First-principles data

| Formula | Symmetry | Method | Result | lab value |
|---|---|---|---|---|
| ferrous oxide | P2_1/c, #14 | r2SCAN+U | volume 12 Å³/atom | FeO (R-3m): volume 10.04 Å³/atom (12 K, diffraction) |
| Ga6In8Sn | R-3, #148 | DFT-r2SCAN | states at the Fermi level 0.45 per eV per atom | - |